DFT results

Task: estimate the r²SCAN+rVV10 with HSE06 band edges result for Pb on Te's site in rock-salt PbTe [Fm-3m] (in the growth that favours it most).
Answer: E_form at the VBM (q = +4) -0.14 eV, E_form at the VBM (q = +3) 0.51 eV, E_form at the VBM (q = +1) 1.00 eV, E_form at the VBM (q = 0) 1.49 eV, E_form at the VBM (q = -1) 1.95 eV and E_form at the VBM (q = -2) 2.43 eV

Task: estimate the PET-MAD-S 1.6 (machine-learned potential) result for CsY2TlSe4 [P-6m2].
Answer: atomic volume 30.9 Å³/atom

Q: What does r2SCAN meta-GGA give for Cs2Li3GaO4 [Ibam]?
A: The mass-specific isochoric heat capacity at 298 K is 0.476 J/(g K).

Task: estimate the r2SCAN meta-GGA result for Zr2ON2 [I4/mmm].
Answer: principal EFG component V_zz at the Zr site 1.29 ×10²¹ V/m², zirconium electric field gradient (EFG) asymmetry parameter 0.00, Zr quadrupolar coupling magnitude 5.51 MHz, highest Zr NQR frequency 1.65 MHz, principal EFG component V_zz at the O site 0.125 ×10²¹ V/m² and oxygen electric field gradient (EFG) asymmetry parameter 0.00

Q: What does r²SCAN with HSE06 band edges give for a Zn-site vacancy in chalcopyrite zinc tin nitride (in equilibrium with the phases into which the crystal would decompose) (remark: further charges may be stable)?
A: The E_form at the VBM (q = +4) is 3.55 eV, the E_form at the VBM (q = +3) is 3.94 eV, the E_form at the VBM (q = +2) is 3.40 eV, the E_form at the VBM (q = 0) is 5.55 eV and the E_form at the VBM (q = -2) is 7.38 eV.

Task: estimate the r2SCAN meta-GGA result for Hf2Pd3Au3 [R32].
Answer: plasma frequency 4.06 eV, v_F,rms 5.04 ×10⁵ m/s, resistivity–mean free path product (ρλ) 16.6 ×10⁻¹⁶ Ω m², minimum plasma frequency 4.04 eV, maximum Drude plasma frequency 4.12 eV and resistivity–mean free path product along the best axis 16.2 ×10⁻¹⁶ Ω m²

Task: estimate the r2SCAN meta-GGA result for Ti4WIr [P-3m1].
Answer: atomic volume 15.7 Å³/atom

Task: estimate the evGW0@r²SCAN result for Cs2CaCd2S4 [C2/m].
Answer: calculated bandgap energy 3.58 eV

Q: What does r²SCAN + SOC give for Mo2Cr3B2 [C2/m]?
A: The magnetocrystalline anisotropy coefficient is 0.30 MJ/m³ and the magnetic anisotropy energy (MAE) is 0.048 meV per magnetic atom.

Q: What does r2SCAN meta-GGA give for LaBN2 [R-3m]?
A: The cell parameter a is 3.931 angstrom, the unit-cell edge length c is 15.03 angstrom, the ρ_calc is 4.403 g/cm3, the average nearest-neighbor distance is 1.641 angstrom, the shortest B–X distance (X in the first shell) is 1.338 angstrom and the distance from B to its farthest first-shell neighbor is 1.338 angstrom.

Q: What does r²SCAN+rVV10 give for P substituting for O (site 3 of 4) in Ba2VO4 [P21/c] (1 in 16) (remark: doubtful: it includes the strain energy of another functional's geometry)?
A: The substitutional energy is 4.03 eV.

Task: estimate the HSE06 hybrid DFT result for a disordered solid solution of Cu2MgSiSe2S2 [Pmn2_1].
Answer: calculated band gap in the presence of spin-orbit coupling 2.54 eV and calculated band gap bowing parameter 0.14 eV

Experiment gives LiMnPO4 (Pnma) a volume of 10.81 Å³/atom (diffraction).
Q: What does r²SCAN+U give for LiMnPO4 [Cmcm]?
A: The atomic volume is 10.4 Å³/atom.

Task: estimate the RPA+ on HSE06's orbitals result for Pt diffusing interstitially in zincblende boron nitride (charge state 0) (remark: HSE06's own value at that k-point differs by 0.35 eV from that with the cell's usual sampling, so the defect's levels disperse or its state differs; this method missed its lab check).
Answer: activation energy for 3D migration 4.12 eV

Task: estimate the r2SCAN meta-GGA result for Mg2Pt3Al5 [Cmc2_1].
Answer: plasma frequency 4.17 eV, v_F,rms 5.99 ×10⁵ m/s, resistivity–mean free path product (ρλ) 18.5 ×10⁻¹⁶ Ω m², minimum plasma frequency 3.35 eV, maximum Drude plasma frequency 5.24 eV and resistivity–mean free path product along the best axis 12.2 ×10⁻¹⁶ Ω m²

Q: What does r²SCAN with HSE06 band edges give for crystalline Ni3Al on amorphous ZrO2 with 4.5 O/nm² between them (remark: a learned potential made the glass; doubtful)?
A: The barrier height Φ_Bp is 3.339 eV.

Q: What does r2SCAN meta-GGA give for MgAl10O16 [R3m] (at 300 K)?
A: The κ_L is 26 W/(m K), the κ_L (isotopically pure) is 26 W/(m K), the phonon thermal conductivity κ_ph in grains of size 100 nm is 13 W/(m K), the lattice contribution to the thermal diffusivity is 9.0 mm²/s, the isochoric heat capacity Cv is 2.86 MJ/(m³ K) and the anharmonic phonon line width in % of frequency (heat-capacity-weighted average) is 0.81.

Task: estimate the r2SCAN meta-GGA result for YScIr2 [Cmmm].
Answer: product of resistivity and electron mean free path along the least favourable axis 24.6 ×10⁻¹⁶ Ω m²

Task: estimate the r2SCAN meta-GGA result for Ho(CH3ON)2(HCO2)3 [C2].
Answer: mean phonon frequency ⟨ω⟩ for N atoms 643 1/cm, mean phonon frequency ⟨ω⟩ for H atoms 1668 1/cm, mean phonon frequency ⟨ω⟩ for Ho atoms 132 1/cm, mean phonon frequency ⟨ω⟩ for C atoms 910 1/cm and mean phonon frequency ⟨ω⟩ for O atoms 475 1/cm

Q: What does r2SCAN meta-GGA give for MgNiIrAl [F-43m]?
A: The mean imaginary dielectric constant ε₂ due to interband transitions at wavelengths of 800 to 2500 nm is 37.

Task: estimate the r²SCAN+rVV10 result for LiPb2US5 [Cmc2_1].
Answer: atomic volume 24.1 Å³/atom

Task: estimate the r²SCANh result for CaHf(BO3)2 [R-3].
Answer: ε(0) 10.3

Q: What does r2SCAN meta-GGA give for KLiMg11O10F4 [P-3m1]?
A: The bulk modulus B is 108 GPa.

Q: What does r²SCAN+U give for CaBi2MnO6 [R3] (at 300 K)?
A: The heat-carrier mean free path (median) is 16 nm, the median group speed of heat-conducting phonon modes is 2.2 km s⁻¹ and the median relaxation time of heat-carrying phonons is 5.9 ps.